FO<sub>11</sub>V<sub>6</sub> (#5) by r²SCAN+U → atomic volume 10.0 A^3/atom
FeNi<sub>3</sub>Rh<sub>2</sub> (#12) by r²SCAN+SOC → magnetocrystalline anisotropy K 1.70 MJ/m³, E<sub>MAE</sub> 0.19 meV per magnetic atom, anisotropy field B<sub>a</sub> 3.8 T, magnetic hardness parameter √(K/(μ₀M_s²)) 1.30, theoretical maximum energy product 254 kJ/m³, spin-only saturation magnetization μ₀M_s 1.13 T
amorphous Si<sub>0.36</sub>La<sub>0.14</sub>Te<sub>0.5</sub>O<sub>1.93</sub> by r²SCAN+rVV10 (remark: a learned potential made the glass) → minimum thermal conductivity κ<sub>min</sub> at 300 K from the Cahill model 0.68 W/m·K, Cahill minimum lattice thermal conductivity κ<sub>min</sub> at high temperature 0.72 W/m·K, longitudinal wave velocity 3.66 km s⁻¹, transverse acoustic velocity 2.12 km s⁻¹
AgBi<sub>2</sub>O<sub>6</sub>Rh (#146) by r²SCAN+SOC (remark: The undoped crystal's own electrons and holes change the coefficient by 10 μV/K or more up to 10¹⁹ per cm³ at 300 K, up to 10²⁰ at 600 K and up to 10²¹ at 900 K, and the second set's often at heavier doping and lower temperature too. Those values, of which some even have their sign reversed, hang on the gap, and on giving electrons and holes the same relaxation time. r2SCAN usually makes a gap too narrow. HSE06 gives these bands a gap of 0.86 eV) → intrinsic a-axis thermopower at 300 K -105 μV K⁻¹, intrinsic a-axis thermopower at 600 K -96 μV K⁻¹, intrinsic a-axis thermopower at 900 K -90 μV K⁻¹, S<sub>c</sub> (undoped, 300 K) -274 μV K⁻¹, S<sub>c</sub> (undoped, 600 K) -165 μV K⁻¹, S<sub>c</sub> (undoped, 900 K) -132 μV K⁻¹
Sr2Ir4SnGe3 (P-4m2) by r2SCAN meta-GGA → average partial charge on strontium by Bader partitioning 1.42 e, average partial charge on iridium by Bader partitioning -1.08 e, average partial charge on tin by Bader partitioning 0.69 e, average partial charge on germanium by Bader partitioning 0.27 e
CaIrZn<sub>3</sub> (#129) by r2SCAN meta-GGA → bare conduction-electron plasma energy E<sub>p</sub> 4.02 eV, lowest plasmon frequency 12.63 eV, localised surface plasmon Q factor (−ε<sub>1</sub>/ε<sub>2</sub>) for 633 nm light 0.22, total solar absorptance of an opaque surface 45 %, visible light transmittance of a 10 nm film 22 %, hyperbolic spectral bandwidth Δ(ħω) 0.00 eV
ReFe2Al3 (P2/m) by DFT (PBEsol) → magnetic moment per atom 0.16 μB per atom
L12 CrPt<sub>3</sub> by HSE06 hybrid DFT → near-Fermi-level density of states (DOS, window half-width ≈ 0.4 eV) 0.801 states/eV per atom, spin polarization near E<sub>F</sub> 48.42 %, max. atomic spin moment m<sub>s</sub> 3.400 μ_B [measured: ordered moment 2.88 μB (for Cr, polarized neutron diffraction)]
La<sub>2</sub>O<sub>5</sub>Pd<sub>2</sub> (#84), applied [001]–[110] shear of +1.5% by WC → theoretical E<sub>g</sub> 1.08 eV
VW2Si6 (C222) by PET-OMAD-S (machine-learned potential) → lowest ω<sub>opt</sub>(Γ) (< 0 if imaginary) 147.7 cm^-1
moganite (silica) (#15) by r2SCAN meta-GGA → wavenumber of the most intense infrared band 1073 cm^-1, I<sub>IR</sub> of the strongest band 602 km/mol, total IR intensity 2427 km/mol, maximum polar LO phonon wavenumber 1255 cm^-1
Be<sub>5</sub>Hf (#191) by HSE06+SOC → intrinsic a-axis thermopower at 300 K 10 μV K⁻¹, intrinsic a-axis thermopower at 600 K 16 μV K⁻¹, intrinsic a-axis thermopower at 900 K 18 μV K⁻¹, S<sub>c</sub> (undoped, 300 K) 9 μV K⁻¹, S<sub>c</sub> (undoped, 600 K) 16 μV K⁻¹, S<sub>c</sub> (undoped, 900 K) 19 μV K⁻¹